rhombohedral ordered YSe0.5S0.5 (R3m, #160) was studied in LDA, where its V/N equals 21 Å³/atom.
Within r²SCAN+rVV10, monoclinic Ba2SiSe2S2 (P21/m, #11) is found to have an electron DOS effective mass of 2.3 mₑ, an effective conduction band density of states (300 K) of 8.6e+19 cm⁻³, a spacing of the two lowest CBs of 0.00 eV, an effective mass of a hole (m*h) of 1.5 mₑ, a hole density-of-states effective mass of 2.4 mₑ and an effective density of states at the valence band edge at 300 K of 9.5e+19 cm⁻³.
Within r²SCAN, tetragonal CaZrCu2 (P4/mmm, #123) is found to have a width of the hyperbolic region of 0.00 eV and a mean interband ε″ (800–2500 nm) of 26.
orthorhombic CaYCuS3 (Pnma, #62) was studied in r²SCAN + spin-orbit coupling, where its valence-band spin splitting equals 0.00 meV, its k-linear spin-splitting coefficient of the valence band equals 0.00 eV Å, its spin-splitting energy ΔE (CB) equals 0.00 meV and its conduction-band spin-splitting coefficient α equals 0.00 eV Å.
Sn3GeSe4 (P2/c) was studied in r²SCAN+rVV10, where its electric field gradient Vzz at Ge equals 3.63 ×10²¹ V/m², its asymmetry parameter of the electric field gradient at Ge equals 0.68, its abs(CQ) for Ge equals 17.2 MHz and its highest Ge NQR frequency equals 2.76 MHz.
Within r²SCAN+U+rVV10, monoclinic V2OF7 (Pc, #7) is found to have a V/N of 12 Å³/atom.
monoclinic La4As2PS (P2/m, #10) was studied in r²SCAN+rVV10, where its mean interband ε″ (800–2500 nm) equals 0.55.
Within HSE06, KNa3H2O2Cl2 (Pm) (remark: doubtful) is found to have a hole effective mass mh* harmonically averaged over directions of 2.947 mₑ.
In the lab, NiSi (Pnma) shows a formation enthalpy of -86.3 kJ/mol. MnP-type NiSi (Pnma) was studied in PET-OMat (a learned potential that was trained on PBE), at its own relaxed structure and not DFT's, where its ΔEf equals -0.5 eV/atom.
triclinic ZnVP2O7 (P-1, #2) was studied in r²SCAN + spin-orbit coupling, where its MAE per unit volume equals 0.018 MJ/m³, its magnetic anisotropy energy (MAE) equals 0.014 meV per magnetic atom and its spin magnetization equals 0.29 T.
In experiments on NiH (Fm-3m), the formation enthalpy is -4.4 kJ/mol. Within r²SCAN, NiH (Fm-3m) is found to have a ΔEf of 0.0 eV/atom.
orthorhombic dicalcium lead tetraoxide (Pbam, #55) was studied in r²SCAN, where its high-frequency dielectric constant equals 4.27, its ionic dielectric constant equals 9.37, its refraction index equals 2.07, its birefringence δ equals 0.100, its normal-incidence reflectance below the band gap equals 0.121 and its high-frequency polarizability α∞ equals 12.0 Å³ per formula unit.
Within PET-MAD-S 1.6 (machine-learned potential), tetragonal Sr2Zn3Ga4Sn (P-4m2, #115) is found to have an elastic constant C11 of 88.13 GPa, an elastic constant C12 of 27.06 GPa, an elastic constant C13 of 37.55 GPa, an elastic constant C33 of 94.57 GPa and an elastic constant C44 of -21.82 GPa.
Within r²SCAN, the (010) surface of BaCaAg (P21/c) (ending in Ca over Ba) is found to have an azimuthally averaged tensile surface stress of 0.2 N/m.
Within HSE06 with spin-orbit coupling, tetragonal FrMoO3F (P4bm, #100) is found to have a difference between the direct and fundamental band gaps (HSE06+SOC) of 0.00 eV and a decrease in the HSE06 bandgap on including SOC of 0.00 eV.
orthorhombic BiInTe (Pnma, #62) was studied in r²SCAN + spin-orbit coupling (remark: The undoped crystal's own electrons and holes change the coefficient by 10 μV/K or more up to 10¹⁹ per cm³ at 600 K and up to 10²⁰ at 900 K, and the second set's often at heavier doping and lower temperature too. Those values, of which some even have their sign reversed, hang on the gap, and on giving electrons and holes the same relaxation time. r2SCAN usually makes a gap too narrow. HSE06 gives these bands a gap of 0.37 eV), where its S (undoped, 300 K) equals -205 μV/K, its S (undoped, 600 K) equals -121 μV/K and its S (undoped, 900 K) equals -102 μV/K.
rhombohedral Sc4Hf3TaN8 (R-3m, #166) was studied in r²SCAN (remark: metallic, and in good metals electrons carry most of the heat), where its K/G equals 1.36, its speed of sound (longitudinal) equals 7.35 km/s, its transverse elastic wave velocity vt equals 4.48 km/s, its mean acoustic wave velocity equals 4.95 km/s, its θD equals 657 K and its theoretical minimum κL equals 1.8 W/mK.
trigonal Na2ThAs2 (P-3m1, #164) (-1.2% (11-20) biaxial strain) was studied in PET-OMat-S (machine-learned potential), where its lowest optical-branch frequency at the BZ center (negative for an imaginary mode) equals 101.8 cm-1.
Within r²SCAN, orthorhombic Ca6Zn5Ga (Cmmm, #65) is found to have an unscreened Drude plasma energy of 4.95 eV, a lowest principal unscreened plasma frequency of 4.83 eV, a lowest bulk plasmon energy of 11.65 eV, a plasmonic quality factor −ε1/ε2 at 633 nm of 0.34, a solar-weighted absorptance of an optically thick sample of 30 % and a visible light transmittance of a 10 nm film of 36 %.
Within r²SCAN, rhombohedral Sr3LuInO6 (R-3c, #167) is found to have a magnetization M of 0.0 μB per atom.
Within r²SCAN+rVV10, monoclinic Cs(NH3)OH (P21/c, #14) is found to have a hole mass 3° off the bc-plane normal of 12 mₑ, a hole effective mass along the b axis of 21 mₑ and a hole effective mass mh* at 3° from [001] of 31 mₑ.
Within r²SCAN, tetragonal YIr2Ge2 (P4/nmm, #129) is found to have a width of the hyperbolic region of 0.00 eV and a mean interband ε″ (800–2500 nm) of 32.
Within r²SCAN, MgAu5Zn (P4/mmm) is found to have an avg. Bader charge (Mg) of 1.65 e, an avg. Bader charge (Au) of -0.46 e and an avg. Bader charge (Zn) of 0.63 e.
N on O's site next to interstitial H in HfSiO4 (I41/amd) was studied in HSE06 (remark: N_O–H_i(+6) may not be converged; the host may rearrange around N_O–H_i(+6); N_O(+5) may not be converged; the host may rearrange around N_O(+5)), where its binding energy Eb (Fermi energy at the valence band edge, energy released on pairing) equals -1.07 eV.
Within r²SCAN, a randomly substituted solid solution of MoxW1−xO3 (x = 0.875) (P21/c, #14) is found to have a mixing enthalpy of 1.2 meV per atom, an alloy interaction parameter of 0.045 eV per shared site, a mass per unit volume of 4.80 g/cm³ and a (V − V_Vegard)/V_Vegard of -0.1 %.
Within r²SCAN, orthorhombic V6W5Mo (Immm, #71) is found to have an interband part of Im ε(ω) at a photon energy of 3 eV of 21 and an interband part of Im ε(ω) at a photon energy of 5 eV of 21.
orthorhombic Fe3CoB2 (Fmm2, #42) was studied in SCAN, where its DOS near EF (about ±0.4 eV) equals 0.539 states/eV per atom, its spin polarization around the Fermi energy equals -55.11 % and its largest atomic spin magnetic moment equals 2.566 Bohr magnetons.
A dysprosium-on-yttrium substitution in triclinic Y4Hf3O12 (P-1, #2) (2i site at (0.19, 0.39, 0.68), under the growth conditions most favorable for the defect) was studied in r²SCAN with HSE06 band edges (remark: further charges may be stable), where its defect formation energy of the 0 charge state for EF at the valence band edge equals 0.12 eV.
Within r²SCAN+U, a (010)-oriented orthorhombic lithium zinc orthosilicate surface (Pmn21, #31) is found to have an E_surf of 0.6 J/m^2.
Within PET-OMAD-S (machine-learned potential), monoclinic SrAu2Ga (C2/m, #12) (cell parameters taken from SrCu2Ga) (remark: without LO-TO splitting) is found to have a highest-frequency Γ mode without LO–TO splitting of 224 cm-1.
orthorhombic tricalcium diantimonide (Pnma, #62) was studied in r²SCAN+rVV10, where its shear modulus μ equals 24.9 GPa, its E-modulus equals 61.7 GPa, its Poisson's ratio (μ) equals 0.24, its mass per unit volume equals 3.80 g/cm³, its bulk modulus (K) equals 38.9 GPa and its elastic anisotropy (universal index) equals 0.13.
Within HSE06, a magnesium divacancy in periclase (magnesium monoxide) (remark: the host may rearrange around v_Mg–v_Mg(+1); a lower state of v_Mg–v_Mg(+1) may be missing) is found to have a total magnetisation (charge state +1) of 3 Bohr magnetons.